DFT results

[r2SCAN meta-GGA] Ti-W compound TiW [Cmmm], (1 0 0)-oriented surface, 7.8 Å thick film: electronic density of states near the Fermi level (within about 0.2 eV) = 1.207 states/eV per atom
[DFT (PBEsol)] ZrPtGe (zirconium platinum germanide) [F4̄3m], -3% axial strain along [110] at fixed cross-section: lowest optical phonon frequency at Γ (imaginary shown as negative) = 182.3 cm-1
[r²SCAN+rVV10] Rb₂HgCl₄ (rubidium mercury chloride) [Ama2]: formation energy per atom = -1.68 eV atom⁻¹
[GFN1-xTB (tight binding)] ordered Sn₀.₂₅Si₀.₇₅ [P4̄m2], (001) biaxial strain, ε = -0.75%: average volume per atom = 24.0 Å³ per atom
[PBEsol+DMFT at 600 K with a fixed double counting] Mn2GaC MAX phase [P63/mmc], double counting: fixed, kelvin: 600: magnetic-ion contribution to the states at the poorer edge of the DMFT gap (0 if there is no gap or a wide band sets it) = 0.0 %
[r²SCAN+rVV10] BiSbTe₃ [R3m]: minimum optical vibrational frequency = 42 cm-1, wavenumber of the highest vibrational mode at the Brillouin zone center with TO–LO splitting = 166 cm-1
[r²SCAN+rVV10] BaMgHgAs2 [P3m1], no spin: average volume per atom = 26.9 Å³ per atom
[r²SCAN+rVV10 with independent particles and HSE06's gap, where absorption reaches 1 per μm] SrSbF₅ [Pbcm] (remark: by direct transitions alone, 0.32 eV above the indirect gap): absorption onset (α = 1 μm⁻¹) = 6.49 eV
[HSE06@PBE] SnGeSi2O8 [Immm], neutral O vacancy (next to 2 Si), 36-atom cell: calculated maximum gap around the Fermi energy = 3.570 eV, calculated E_LUMO − E_HOMO = 3.570 eV
[r2SCAN meta-GGA] CaGaSn [P63/mmc]: average volume per atom = 25.6 Å³ per atom
[r2SCAN meta-GGA] rock-salt PbTe [Fm-3m]: average volume per atom = 34.7 Å³ per atom; vs measured: volume = 33.90 Å³/atom (diffraction)
[DFT (PBE)] cubic potassium tantalum oxide, external pressure of 15 GPa: calculated band gap = 2.28 eV; vs measured: KTaO3 (Pm-3m) at ambient pressure: band gap = 3.6 eV (powder, diffuse reflectance absorption spectroscopy)